DFT results

Q: What does HSE06 give for H6IrKRb2 (Fm-3m)?
A: The theoretical band gap is 4.4 eV.

Q: What does HSE06 give for AsHS2 (Pna21)?
A: The theoretical band gap is 3.4 eV.

Task: estimate the HSE06 result for LiCa2ScTe4 (P2/m).
Answer: theoretical band gap 1.2 eV

Q: What does r2SCAN give for As2Ba2CaF4Zn2 (I4/mmm)?
A: The theoretical band gap is 0.9 eV.

Task: estimate the MGGAC result for cubic AlN (F-43m).
Answer: theoretical band gap 4.3 eV
Measurements on it find a band gap of 5.34 eV (zinc blende, indirect).

Task: estimate the r2SCAN+U result for AcFeTeO6 (P-31c).
Answer: theoretical band gap 2.7 eV

Q: What does r2SCAN give for LaGaC (C2/m)?
A: The theoretical band gap is 0.0 eV.

Q: What does HSE06 give for O4SmTa (P2/c) (remark: 4f levels left out)?
A: The theoretical band gap is 5.6 eV.
In experiments on O4SmTa (monoclinic), the optical gap is 3.68 eV (diffuse reflectance).

Q: What does ωB97X give for CdCl6RbSb (P312) (ε_biax = +2.4% in the (0001) plane, all other strains zero)?
A: The theoretical band gap is 8.6 eV.

Q: What does HSE06 give for KRb2S4U (P2/m)?
A: The theoretical band gap is 2.2 eV.

Task: estimate the r2SCAN+rVV10 result for Mo2N (I41/amd).
Answer: theoretical band gap 0.0 eV
In the lab, Mo2N (phase not stated) shows a band gap of 0 eV (a metal, no gap).

Task: estimate the HSE06 result for IO6SrY (P-31c).
Answer: theoretical band gap 4.6 eV

Task: estimate the HSE06 result for F8Rb2Rh (C2/m).
Answer: theoretical band gap 2.1 eV

Q: What does HSE06 give for a random alloy of Ge0.976Zr0.024O2 (P42/mnm)?
A: The theoretical band gap is 3.7 eV.

Task: estimate the HSE06 result for BiF5Mg (Immm).
Answer: theoretical band gap 4.8 eV

Q: What does HSE06 give for a random alloy of GaSb0.889P0.111 (F-43m)?
A: The theoretical band gap is 0.9 eV.

Q: What does rMS-RPBEl give for CNZr2 (Pmma)?
A: The theoretical band gap is 0.0 eV.

Task: estimate the HSE06 result for O2Sn (Fd-3m).
Answer: theoretical band gap 3.7 eV
Measurements on O2Sn (phase not stated) find a band gap of 3.6 eV (macroscopic bulk).

Task: estimate the PBE0 result for BaO4S (Pnma).
Answer: theoretical band gap 8.8 eV

Task: estimate the HSE06 result for AgGa4InTe8 (C2).
Answer: theoretical band gap 0.9 eV

Q: What does HSE06 give for Mg3N2 (P63/mmc)?
A: The theoretical band gap is 2.5 eV.
In experiments on Mg3N2 (Ia-3), the band gap is 2.8 eV.

Task: estimate the WC result for Cd3Mg2S5 (R-3m) ((10-10) plane strained biaxially by +1%).
Answer: theoretical band gap 0.8 eV

Q: What does HSE06 give for Sb4N6O (Pnnm)?
A: The theoretical band gap is 2.4 eV.

Task: estimate the r2SCAN result for CsMg2RbSb2 (P4mm).
Answer: theoretical band gap 1.4 eV